| formula | symmetry | system | method | remark | result | expt. |
|---|---|---|---|---|---|---|
| Sc2VFe5B2 | P4/mbm | - | r²SCAN | - | heat of formation -0.19 eV atom⁻¹ | - |
| tetragonal La₆Co₁₃Bi | I4/mcm, no. 140 | - | r²SCAN | - | magnetic moment at the Bi site -0.03 μB | - |
| chalcopyrite cadmium silicon arsenide | - | As-on-Si antisite defect (AsSi), growth conditions giving the lowest defect formation energy | r2SCAN with HSE06 band edges | - | charge-state +1 formation energy (E_F at the VB maximum) 0.13 eV; charge-state 0 formation energy (E_F at the VB maximum) 1.14 eV; charge-state -1 formation energy (E_F at the VB maximum) 2.37 eV; charge-state -2 formation energy (E_F at the VB maximum) 4.32 eV | - |
| tetragonal FePt₈ | I4/mmm, no. 139 | - | EAM (force field) | - | polycrystalline shear modulus in the Voigt-Reuss-Hill approximation 72.92 GPa; Young's modulus (Voigt–Reuss–Hill average) 201.6 GPa; elastic stiffness c11 391.5 GPa; elastic stiffness c12 208.6 GPa; elastic stiffness c13 251.6 GPa; elastic stiffness c33 359.1 GPa | - |
| Dion–Jacobson CsBa₂Ta₃O₁₀ | - | vacant Ta site (VTa), crystallographic site 1d, (x, y, z) = (0.5, 0.5, 0.5) | r2SCAN with HSE06 band edges | - | (-1/-4) defect level above the top of the valence band 1.37 eV; (-1/-4) defect level below the bottom of the conduction band 2.01 eV; (-4/-5) defect level above the top of the valence band 1.60 eV; (-4/-5) defect level below the bottom of the conduction band 1.78 eV | - |
| trigonal MnFe₂I₆Br₂ | P3̄, no. 147 | - | r2SCAN+U+rVV10 | - | separation of the two highest valence bands in the VBM spin channel 0.00 eV | - |
| tetragonal mercurous fluoride | I4/mmm, no. 139 | - | rVV10 | - | volume 18.9 A^3/atom | volume 18.25 Å³/atom (diffraction) |
| monoclinic MgZn₅O₆(100) surface | C2/m, no. 12 | t_film = 6.4 Å | LDA | - | surface electron affinity 4.56 eV | - |
| monoclinic Fe₂Ni₃ | C2/m, no. 12 | - | r²SCAN | - | magnetization M 1.59 μ_B/atom | Fe0.4Ni0.6 (alloy, Fm-3m): saturation moment per atom 1.45 μB |
| BaSrMgAs2 | Cmc21 | holes | r2SCAN + spin-orbit coupling | - | highest power factor normalised by the relaxation time at 300 K with a Seebeck coefficient of magnitude no less than 100 microvolts per K 6.2 ×10¹⁰ W/(m K² s) | - |
| ScZrCo2Al | Imm2 | - | r²SCAN | metallic, and in good metals electrons carry most of the heat | Pugh ratio (K/G) 2.39; longitudinal acoustic velocity 5.85 km s⁻¹; speed of sound (transverse waves) 3.03 km s⁻¹; average speed of sound 3.39 km s⁻¹; T_Debye 401 K; amorphous limit of the lattice thermal conductivity 1.0 W/m-K | - |
| monoclinic Zn₂Au₂O₃ | C2/m, no. 12 | - | r²SCAN | - | volume 13.4 A^3/atom | - |